DFT results

SmCoSb2 [P4/nmm] by r2SCAN meta-GGA => mean Bader charge (Sm) 1.54 e, mean Bader charge (Co) -0.25 e, mean Bader charge (Sb) -0.64 e
LiCr2AsO6 [R3] by r2SCAN+U shifted to the HSE06 gap => onset of direct absorption at 1 per μm 4.35 eV, computed onset above band gap 0.12 eV, onset of direct absorption at 10 per μm 4.52 eV, direct absorption at 589 nm 0.00 per μm, efficiency of an ideal solar cell 0.5 μm thick by direct absorption 0.0 %
TaPt3Zn2 [P4/mmm] by r2SCAN meta-GGA => volume 14.8 Å³ per atom
calcium indate [Fd-3m], N_O, growth conditions giving the lowest defect formation energy by r2SCAN with HSE06 band edges => formation energy with Fermi level at valence band top (charge +2) 1.82 eV, formation energy with Fermi level at valence band top (charge +1) 2.11 eV, formation energy with Fermi level at valence band top (charge 0) 3.13 eV, formation energy with Fermi level at valence band top (charge -1) 5.32 eV
NiAl(110) in contact with TiSi(001) by r2SCAN+rVV10 => work of separation 2.86 J/m², work of adhesion (at most twice the metal's surface energy) 2.86 J/m², contact angle 64 degrees, spacing 1.78 Å
InAlSeS2 [Cmc2_1], electrons as charge carriers by r2SCAN+SOC => highest power factor over relaxation time (300 K) 5.1 ×10¹⁰ W/(m K² s), highest power factor over relaxation time (600 K) 16 ×10¹⁰ W/(m K² s), highest power factor over relaxation time (900 K) 27 ×10¹⁰ W/(m K² s)
CaY2O4 [Pnma] by r2SCAN meta-GGA => energy above hull 60 meV/atom, cohesive energy 6.72 eV/atom, density 4.85 g/cm³
La3Au3Bi4 [I-43d], electrons as charge carriers by HSE06+SOC => Seebeck coefficient at 900 K (doping 1e+18 per cm³) -236 μV/K, Seebeck coefficient at 900 K (doping 1e+19 per cm³) -290 μV/K, Seebeck coefficient at 900 K (doping 1e+20 per cm³) -245 μV/K, Seebeck coefficient at 900 K (doping 1e+21 per cm³) -84 μV/K
Na3LiTeO5 [P-1] by r2SCAN meta-GGA => electron effective mass 0.50 electron masses
germanium(IV) sulfate [C2/m] by r2SCAN+rVV10 => gap slope with pressure -0.7 meV/GPa, computed gap slope with log volume 0.01 eV, computed least direct gap slope with log volume 0.22 eV, hydrostatic bulk modulus 16.9 GPa
Co4Cu [I4/m] by r2SCAN meta-GGA => formation energy 0.07 eV per atom
sodium hexafluorohafnate [P-62m] by r2SCAN meta-GGA => computed least direct gap 8.41 eV
MgLa2SnO6 [R-3] by SCAN => formation energy -3.16 eV per atom
Cd5(BO3)3Cl [Cm] by r2SCAN meta-GGA (remark: signs depend on the cell's orientation) => Pockels coefficient (r51) -0.54 pm/V, Pockels coefficient (r21) -0.52 pm/V, Pockels coefficient (r42) -0.45 pm/V, Pockels coefficient (r53) -0.15 pm/V
LaNi2In [R-3m], (11-20) surface, d_slab = 8.8 Å by r2SCAN meta-GGA => work function 3.66 eV
Ag2Al2SeS3 [C2], V on Al's site, in the growth that favours it most by r2SCAN with HSE06 band edges => formation energy with Fermi level at valence band top (charge +2) -0.36 eV, formation energy with Fermi level at valence band top (charge +1) -0.18 eV, formation energy with Fermi level at valence band top (charge 0) 0.71 eV, formation energy with Fermi level at valence band top (charge -1) 3.28 eV
A7 phosphorus by r2SCAN+rVV10 => mean linear thermal expansion at 300 K in the full quasi-harmonic approximation by r2SCAN 15.2 10⁻⁶/K, share of the positive part of the expansion at 300 K that modes with a negative Grüneisen parameter cancel, by r2SCAN 1 %, product of Young's modulus and the square of r2SCAN's mean linear expansion at 300 K with dispersion forces 28.7 J/(m³ K²); vs experiment: P (white, I-43m): linear thermal expansion coefficient 126 10⁻⁶/K (293 K)
K2NaTiOF5 [I4mm] by r2SCAN meta-GGA => mean electronic relative permittivity 2.229, long-wavelength refractive index (mean over directions) 1.493, birefringence (extraordinary less ordinary index) 0.051
film of largely disordered NiTa on HfO2, with 7 O/nm² at the interface by r2SCAN meta-GGA (remark: a learned potential made the glass; this method failed its lab check) => effective work function 4.235 eV
Sc2ZrNbN4 [P2/m] by r2SCAN meta-GGA => computed band gap 0.00 eV
V6GaSb [Pm-3] by r2SCAN meta-GGA => states at Fermi level with spin-orbit coupling 1.24 per eV per atom
YAg2BiS4 [P2/m] by r2SCAN meta-GGA => mean longitudinal polar phonon 25 meV
BaAuBi [P-6m2] by r2SCAN+rVV10 => density 9.23 g/cm³, energy above competing phases 27 meV/atom, cohesive energy 3.75 eV/atom, states at Fermi level 0.09 per eV per atom
KMgPO4·H2O [Pmn21] by r2SCAN meta-GGA => powder d 0.50 pm/V, largest d with pump and harmonic polarised alike 1.16 pm/V, Miller ratio 0.169 pm/V
YAg5Al2 [Immm] by r2SCAN meta-GGA => width of hyperbolic range 0.00 eV, mean interband ε2 from 800 to 2500 nm 37
rutile GeO2 [P42/mnm], -1% uniaxial strain along [110] by r2SCAN meta-GGA => lattice constant a 4.386 Å, lattice constant c 2.880 Å, density 6.272 g/cm³, mean distance to the nearest neighbour 1.878 Å, shortest distance from Ge to its first shell of neighbours 1.875 Å, longest distance from Ge to its first shell of neighbours 1.904 Å; vs experiment: unstrained GeO2 (P42/mnm): a = 4.396 Å (298 K, X-ray powder diffraction); unstrained GeO2 (tetragonal, P42/mnm): density 6.239 g/cm³ (298 K)
CsMnSe2 [Immm] by r2SCAN+rVV10 shifted to the HSE06 gap => computed onset above band gap 0.04 eV, onset of direct absorption at 10 per μm 0.78 eV, direct absorption at 589 nm 7.3 per μm, efficiency of an ideal solar cell 0.5 μm thick by direct absorption 16.3 %
La2PSe [Pmmn] by r2SCAN+rVV10 => daylight through a 10 nm film 71 %, width of hyperbolic range 0.00 eV, mean interband ε2 from 800 to 2500 nm 3.5
CuNiP2O7 [C2], absolute temperature 300 K by r2SCAN+U => lattice thermal conductivity in 100 nm grains 1.6 W/(m K), lattice thermal diffusivity 0.64 mm²/s, isochoric heat capacity 2.58 MJ/(m³ K), heat capacity weighted anharmonic linewidth percent of frequency 6.9
MgGe2O5 [P-1], V_Ge, most favourable growth environment for this defect, position 2i, (x, y, z) = (0.31, 0.68, 0.76) by r2SCAN with HSE06 band edges (remark: further charges may be stable) => formation energy with Fermi level at valence band top (charge -4) 16.08 eV
RhCu7 [Fm-3m] by r2SCAN meta-GGA => absorption of a small sphere in water (400 to 700 nm) 18 μm²/μm³, absorption of a small sphere in water (700 to 1350 nm) 3.4 μm²/μm³
AgCuB2Se4 [P222_1] by r2SCAN meta-GGA => shear modulus 35 GPa, Young's modulus 93 GPa